Formula & Space group & System & measured & Functional & Remark & Result \\
\hline
Pr2SmN3 & P-3m1 & - & - & r2SCAN meta-GGA & - & n-type DOS effective mass 0.36 mₑ; NC (300 K) 5.5e+18 cm^-3; E_CB2 − E_CB1 3.13 eV; mh 0.45 mₑ; hole DOS mass mdh 1.2 mₑ; effective density of states for holes at T = 300 K 3.1e+19 cm^-3 \\
TlVCl₆ & #15 & - & - & HSE06 hybrid DFT & - & calculated band gap 1.66 eV \\
2H-silicon carbide & - & - & volume 10.34 Å³/atom (diffraction) & Vashishta (force field) & - & volume per atom 10.2 Å³/atom \\
HfZr2Al & I4/mmm & - & - & DFT (PBEsol) & - & E_form -0.26 eV atom⁻¹ \\
titanium oxybromide & #59 & - & - & r2SCAN+U+rVV10 & - & net magnetic moment μ 0.00 μ_B/atom \\
K₃MnPu₂S₆ & #12 & - & - & r2SCAN+rVV10 & - & E_hull 17 meV atom⁻¹; crystal binding energy relative to isolated atoms 4.37 eV atom⁻¹; density 4.71 g/cc; formation energy with SOC -1.705 eV atom⁻¹ \\
In4Sn3O12 & P1 & Sn on In's site, site 1a at 0.53 0.29 0.18, in the growth that favours it most & - & r2SCAN with HSE06 band edges & further charges may be stable; Its formation energy is below zero at every Fermi level, so either the crystal takes up this defect in bulk, or a competing phase that would limit it isn't listed & defect formation energy ΔHD,q (q = +1, EF = EV) -3.10 eV; defect formation energy ΔHD,q (q = 0, EF = EV) -0.36 eV \\
TaRhNi2 & P4/mmm & - & - & DFT (PBEsol) & - & E_form -0.46 eV atom⁻¹ \\